Calculated properties

TlCr3Se5 (C2/m) by r2SCAN shifted to the HSE06 gap → refractive index at 589 nm for light polarized along b 4.05, RI at 589 nm (3° from the c axis) 3.95, principal refractive index at 589 nm (axis close to the bc-plane normal) 4.33
HfZrO4 (I41md), evaluated at temperature T = 300 K by DFT-r2SCAN → upper cut-off frequency enclosing 50% of the integrated spectral thermal conductivity κ(ω) 143 cm^-1, upper cut-off frequency enclosing 90% of the integrated spectral thermal conductivity κ(ω) 488 cm^-1
PrInO3 perovskite, N_O center, Wyckoff 8d, x = 0.2, y = 0.56, z = 0.69 by DFT-HSE06 (remark: 4f levels left out) → (3+/2+) triple donor level above the valence band 0.95 eV, (3+/2+) triple donor level below the conduction band 3.26 eV, (2+/+) double donor level above the valence band 1.33 eV, (2+/+) double donor level below the conduction band 2.88 eV, (+/0) donor level above the valence band 1.50 eV, donor ionization energy (+/0) 2.71 eV
CaMgSe2 (R-3m), Mg on Ca's site, in the growth that favours it most by r2SCAN with HSE06 band edges → energy of defect formation with the Fermi level at the gap centre 0.08 eV
CrAsO4 (Imma) by r2SCAN+U → Cr 3d orbital occupancy per atom 4.0, mean energy of the filled chromium 3d states measured from the valence band edge -2.21 eV, As 4s orbital occupancy per atom 0.5, mean energy of the filled arsenic 4s states measured from the valence band edge -9.27 eV, As 4p orbital occupancy per atom 1.2, mean energy of the filled arsenic 4p states measured from the valence band edge -5.47 eV
Ni6SiGe (Fm-3m), 1:1 superlattice by DFT-r2SCAN → ΔEf -0.3 eV atom⁻¹
Bi2CuScS5 (Cmc21) by DFT-r2SCAN → electron Fröhlich parameter αe 0.882, electron polaron binding energy 24 meV, effective mass of the electron polaron 0.44 m_0, αh 1.54, hole polaron binding energy 42 meV, effective LO phonon energy ħω_LO 27 meV
W6Ni6C (Fd-3m) by DFT-r2SCAN (remark: metallic, and in good metals electrons carry most of the heat) → electron thermal conductivity ke at 300 K (WF law) 8.8 W/(m K), bulk-to-shear modulus ratio 2.10, compressional wave velocity 5.79 km s⁻¹, shear wave velocity 3.13 km s⁻¹, vm 3.49 km s⁻¹, T_Debye 451 K, κ_min 1.3 W/(m K) [observed: Debye temperature 407 K (calorimetric, T^3 term of low-temperature specific heat)]
CsAg2(SeO3)2 (P-1) by DFT-r2SCAN → E_hull 87 meV/atom, cohesive energy (E_coh) 3.40 eV atom⁻¹, ρ_calc 4.76 g/cm^3
matlockite-type BaClF (P4/nmm) by DFT-r2SCAN → electron band mass 0.56 m_0
TiP2Se6 (R3) by r2SCAN+rVV10 → electron band mass 2.90 m_0
Ti6ZnTe2 (P-62m) by SCAN → ΔEf -0.4 eV atom⁻¹
Sc2Au4ZnGa (R-3m) by PET-OMat-S (machine-learned potential) → C44 13.41 GPa, Poisson's ratio (Voigt–Reuss–Hill average) 0.432, aggregate compressional wave velocity VP 3.282 km s⁻¹, transverse sound velocity vt of the polycrystalline aggregate 1.136 km s⁻¹, Debye temperature from elastic constants 146.7 K
LaAg2Al3 (P6/mmm) by DFT-PBEsol → bulk modulus B 92 GPa
C3H8MnN2O6 (Pna21) by r2SCAN+U+rVV10 → a-axis electron effective mass 4.3 m_0, me* along b 7.2 m_0, c-axis electron effective mass 15 m_0
Ba3Sb2O (Pbam), electrons by r2SCAN + SOC (remark: The undoped crystal's own electrons and holes change the coefficient by 10 μV/K or more up to 10¹⁸ per cm³ at 600 K and up to 10¹⁹ at 900 K, and the second set's often at heavier doping and lower temperature too. Those values hang on the gap, and on giving electrons and holes the same relaxation time. r2SCAN usually makes a gap too narrow. HSE06 gives these bands a gap of 0.90 eV) → Seebeck coefficient S at T = 900 K and doping concentration 1e+18 cm⁻³ -109 uV/K, Seebeck coefficient S at T = 900 K and doping concentration 1e+19 cm⁻³ -321 uV/K, Seebeck coefficient S at T = 900 K and doping concentration 1e+20 cm⁻³ -301 uV/K, Seebeck coefficient S at T = 900 K and doping concentration 1e+21 cm⁻³ -120 uV/K
amorphous Al3O3N, Si on Al's site by DFT-HSE06 (remark: this method missed its lab check in oxides; a learned potential made the glass) → spread (1σ) across sites of the vertical defect level above Ev for charge 0 to +1 0.48 eV, spread (1σ) across sites of the vertical defect level above Ev for charge -1 to 0 0.68 eV
TaN (I41md), electrons by r2SCAN + SOC (remark: The undoped crystal's own electrons and holes change the coefficient by 10 μV/K or more up to 10¹⁸ per cm³ at 600 K and up to 10¹⁹ at 900 K, and the second set's often at heavier doping and lower temperature too. Those values, of which some even have their sign reversed, hang on the gap, and on giving electrons and holes the same relaxation time. r2SCAN usually makes a gap too narrow. HSE06 gives these bands a gap of 0.75 eV) → (S²σ/τ)_max at T = 300 K 22 ×10¹⁰ W/(m K² s), (S²σ/τ)_max at T = 600 K 79 ×10¹⁰ W/(m K² s), (S²σ/τ)_max at T = 900 K 140 ×10¹⁰ W/(m K² s)
Fe3MnCo2Ni6 (Pm) by DFT-PBEsol → ρ_calc 8.902 g/cm^3, average nearest-neighbor distance 2.438 Å, unit-cell parameter a 4.967 Å, lattice constant b 3.469 Å, unit-cell parameter c 7.896 Å, β (conventional cell) 108.3 °
proustite Ag3AsS3 by DFT-r2SCAN → mean Bader charge on silver atoms 0.41 e, mean Bader charge on arsenic atoms 0.81 e, mean Bader charge on sulfur atoms -0.68 e
C22H16N2O12 (P-1) by r2SCAN+rVV10 → effective electron mass at 13° to the [1−11] direction 1.8 m_0, electron effective mass at 12° from the b axis 3.3 m_0, effective electron mass at 27° to the [11−1] direction 7.7 m_0
La4Cu4O4SeS3 (P4mm) by DFT-r2SCAN → high-frequency dielectric constant 6.77, ionic dielectric constant 13.8, n 2.60, optical anisotropy Δn 0.204, normal-incidence reflectance below the band gap 0.198, electronic polarisability 43.3 Å³ per formula unit
Sr4MnF10 (I4/m) by r2SCAN+U → total magnetic moment per atom 0.3 μB/atom
BaCu2SnS4 (P3121), V_Cu center, growth conditions giving the lowest defect formation energy by r2SCAN with HSE06 band edges → formation energy in the 0 charge state with the Fermi level at the valence band maximum 0.99 eV, formation energy in the -1 charge state with the Fermi level at the valence band maximum 1.06 eV